Compound, Symmetry, System, Functional, Remark, Atomic volume [Å³ per atom], measured
MgNbZn₂, "P4/mmm, tetragonal", -, DFT (r2SCAN), -, 16.2, -
Au₇AgCuSn₃, "Imm2, orthorhombic", -, DFT-PBEsol, -, 18.0, -
CaSn(CO₃)₂, "P1̄, triclinic", -, DFT (r2SCAN), -, 13.1, -
Ta₅MoSi₄, "P4/m, tetragonal", -, DFT-PBEsol, -, 15.3, -
ordered Cr₃Sn₀.₅Ge₀.₅, "P6̄m2, hexagonal", "superlattice, 1/1 stacking", DFT-PBEsol, -, 12.8, -
TaRu₅Si₄, "P4/mmm, tetragonal", -, DFT-PBEsol, -, 12.9, -
HfAuIn2, P4/mmm, -, DFT (r2SCAN), -, 20.3, -
BaYSe2H, P4/mmm, -, hybrid DFT (HSE06), -, 26.4, -
TlZn₂F₅, "Cmcm, orthorhombic", -, DFT (r2SCAN), -, 14.1, -
CaNiPN, "P4/nmm, tetragonal", -, DFT (r2SCAN), -, 13.4, -
Pd2IrTe2, Ibam, -, DFT (r2SCAN), -, 19.7, -
Sn₃Si₄C₅, "P3m1, trigonal", -, DFT-PBEsol, -, 14.9, -
NaPrSe₂, "R3̄m, rhombohedral", -, DFT (r2SCAN), -, 27.8, -
Ca₃Ga₂Al₄, "C2/m, monoclinic", -, DFT (r2SCAN), -, 22.7, -
Y₃Mg₂Sn, "P3̄m1, trigonal", -, DFT (r2SCAN), -, 26.7, -
Ba₂AuBi, "Fm3̄m, cubic", -, optB86b-vdW, -, 35.1, -
Hf₅NbPd₂, "I4/mmm, tetragonal", -, HSE12, doubtful: it relaxed to a cell whose proportions differ from the given one's by over 8%, 19.8, -
CoPt₃O₆, "Cmmm, orthorhombic", -, DFT (r2SCAN), -, 11.1, -
C₂₂H₁₈N₄O₆S₂, "P2₁/c, monoclinic", +1.5% uniaxial deformation along [100], rVV10, -, 9.9, "unstrained C22H18N4O6S2 (P21/c): volume = 9.99 Å³/atom (123 K, diffraction)"
ordered In₀.₅Ga₀.₅Al₂PBi₂, "Cm, monoclinic", -, MS0, doubtful: the cell isn't fully relaxed, 28.6, -
CaMoO4, I41/amd, -, DFT (r2SCAN), -, 14.9, "CaMoO4 (I41/a): volume = 12.99 Å³/atom (298 K, diffraction)"
YCuSb₂, "P4/nmm, tetragonal", -, r2SCAN+rVV10, -, 22.5, -
CuGeNS, R3m, -, DFT (r2SCAN), -, 20.2, -
MgZrRhIr, "F4̄3m, cubic", -, DFT (r2SCAN), -, 16.2, -